Calculated properties

At the DFT (r2SCAN) level, Ti3PtN [Pm-3m, no. 221] shows a Vzz at the Ti nucleus of -7.76 ×10²¹ V/m², an asymmetry parameter of the electric field gradient at Ti of 0.00, a Ti quadrupolar coupling constant CQ (absolute value) of 46.3 MHz, a highest-frequency Ti NQR line of 9.93 MHz, a Vzz at the Pt nucleus of 0.00 ×10²¹ V/m² and a Vzz at the N nucleus of 0.00 ×10²¹ V/m². According to DFT (r2SCAN), Zr2Co2Pb [Cmmm] has an rms electron velocity at the Fermi level of 3.28 10⁵ m/s, a plasma frequency along the a axis of 3.12 eV, a plasma frequency ωp along b of 2.06 eV and an intraband plasma frequency for c-axis polarisation of 4.12 eV. According to DFT (r2SCAN), BaCu2In5 [Immm] has a shear modulus G of 31.2 GPa, a Young's modulus of elasticity of 78.6 GPa, a Poisson's coefficient ν of 0.26, a ρ of 7.34 g/cm3, a bulk modulus of 54.1 GPa and an A^U of 0.17. At the r2SCAN+SOC level, hole carriers in Sb2Se3 [R-3c, no. 167] (remark: The undoped crystal's own electrons and holes change the coefficient by 10 μV/K or more up to 10¹⁸ per cm³ at 300 K, up to 10¹⁹ at 600 K and up to 10²⁰ at 900 K, and the second set's often at heavier doping and lower temperature too. Those values, of which some even have their sign reversed, hang on the gap, and on giving electrons and holes the same relaxation time. r2SCAN usually makes a gap too narrow. HSE06 gives these bands a gap of 0.30 eV) shows a thermopower S with 1e+18 carriers/cm³ at 900 K of -32 μV K⁻¹, a thermopower S with 1e+19 carriers/cm³ at 900 K of -8 μV K⁻¹ and a thermopower S with 1e+20 carriers/cm³ at 900 K of 86 μV K⁻¹. At the r2SCAN+rVV10 with HSE06 band edges level, an orthorhombic Co2Si(101)/cubic Tm2O3(110) Schottky contact (remark: this method failed a lab check: a barrier's change between two metals on one substrate; 4f levels left out) shows a Schottky barrier height for electrons of 1.92 eV and a Schottky barrier height for holes of 3.72 eV. According to DFT (r2SCAN), SrCaCuSi3 [Fmmm, no. 69] has an electronic DOS at the Fermi energy of 0.14 per eV per atom. At the DFT (PBEsol) level, wurtzite GaN [P63mc] (+3% shear strain between [0001] and [1-100]) (remark: without LO-TO splitting) shows a highest Γ-point phonon frequency of 677 cm⁻¹. In the lab, unstrained GaN (P63mc) shows a highest zone-centre phonon of 692 cm⁻¹ (300 K, inelastic x-ray scattering). At the DFT (r2SCAN) level, LaIrPtGa2 [P4/nmm, no. 129] shows a minimum iridium–gallium bond distance d_min of 2.50 Å, a minimum platinum–gallium bond distance d_min of 2.52 Å and a minimum lanthanum–iridium bond distance d_min of 3.26 Å. At the DFT (r2SCAN) level, Ca2SnSbN [P4/mmm, no. 123] shows a Vzz at the Ca nucleus of -7.30 ×10²¹ V/m², an asymmetry parameter of the electric field gradient at Ca of 0.12, a Ca quadrupolar coupling constant CQ (absolute value) of 7.20 MHz, a highest-frequency Ca NQR line of 1.54 MHz, a Vzz at the Sn nucleus of -5.29 ×10²¹ V/m² and an asymmetry parameter of the electric field gradient at Sn of 0.00. At the DFT (r2SCAN) level, BaNiSn2 [R-3m] shows an average Ba Bader charge of 1.19 e, an average Ni Bader charge of -0.51 e and an average Sn Bader charge of -0.34 e. According to r2SCAN+SOC, negative charge carriers (e⁻) in pyrochlore-type In2Si2O7 has a thermopower S with 1e+18 carriers/cm³ at 900 K of -487 μV K⁻¹, a thermopower S with 1e+19 carriers/cm³ at 900 K of -292 μV K⁻¹ and a thermopower S with 1e+20 carriers/cm³ at 900 K of -120 μV K⁻¹. According to DFT (r2SCAN), LaHfNi2Si2 [P-3m1, no. 164] has an interband part of Im ε(ω) at a photon energy of 3 eV of 13 and an interband part of Im ε(ω) at a photon energy of 5 eV of 9.3.